compound & space group & system & theory & V/N [Å^3/atom] & expt. \\
\hline
orthorhombic U2CrN3 & Immm, no. 71 & - & DFT (r2SCAN) & 13.0 & - \\
3C-SiC & - & ε_[110] = -0.8%, uniaxial & Tersoff (force field) & 10.3 & unstrained SiC (F-43m): volume 10.35 Å³/atom (diffraction) \\
rhombohedral NaOH & R3m, no. 160 & - & DFT (r2SCAN) & 9.9 & NaOH (P21/m): volume 10.98 Å³/atom (diffraction) \\
tetragonal La4O4TeSe & P4/mmm, no. 123 & - & DFT (r2SCAN) & 21.6 & - \\
ceria (CeO2) & - & (001) plane strained biaxially by -2% & DFT-PBEsol & 12.7 & unstrained CeO2 (Fm-3m): volume 13.18 Å³/atom (298 K, diffraction) \\
tetragonal PtCo2Nb & P4/mmm, no. 123 & - & r²SCAN+rVV10 & 13.1 & - \\
SrAuGaGe2 & I4mm & - & DFT (r2SCAN) & 21.5 & - \\
tetragonal TlLiO2 & I-42d, no. 122 & - & DFT (r2SCAN) & 13.7 & - \\
tetragonal MnO2 & P42nm, no. 102 & (001) plane strained biaxially by +3% & PET-OMat-S (machine-learned potential) & 10.2 & unstrained MnO2 (P42/mnm): volume 9.26 Å³/atom (diffraction) \\
rock-salt ZnO & Fm-3m & at 12 GPa & DFT-PBEsol & 9.2 & ZnO (P63mc) at ambient pressure: volume 11.80 Å³/atom (diffraction) \\
rhombohedral WO3 & R3c, no. 161 & - & DFT (r2SCAN) & 13.5 & WO3 (P21/c): volume 13.24 Å³/atom (diffraction) \\
Sc2Fe & I4/mcm & - & DFT (LDA) & 17.1 & - \\
wurtzite ZnS & P63mc, no. 186 & ε_[0001] = +0.8%, uniaxial & DFT (LDA) & 19.0 & unstrained ZnS (P63mc): volume 19.81 Å³/atom (diffraction) \\
cubic SnCr3 & Pm-3n, no. 223 & - & DFT (r2SCAN) & 13.4 & - \\
tetragonal AlB2N2P & I-4m2, no. 119 & - & MACE-MPA-0 (machine-learned potential) & 9.3 & - \\
orthorhombic AgLiTe & Pnma, no. 62 & - & r²SCAN+rVV10 & 22.2 & - \\